Simulation summary

DFT (r2SCAN) gives NiRh (C2) a V/N of 12 Å3/atom.
r²SCAN+rVV10 predicts that gray As (R3̄m) has a V/N of 22 Å3/atom. Measurements on As (R-3m) find a volume of 21.52 Å³/atom (299 K, diffraction).
DFT (r2SCAN) predicts that Y2Ni2GaAl (Pm) has a V/N of 18 Å3/atom.
DFT (r2SCAN) predicts that Li6TlIn3 (P21/m) has a V/N of 19 Å3/atom.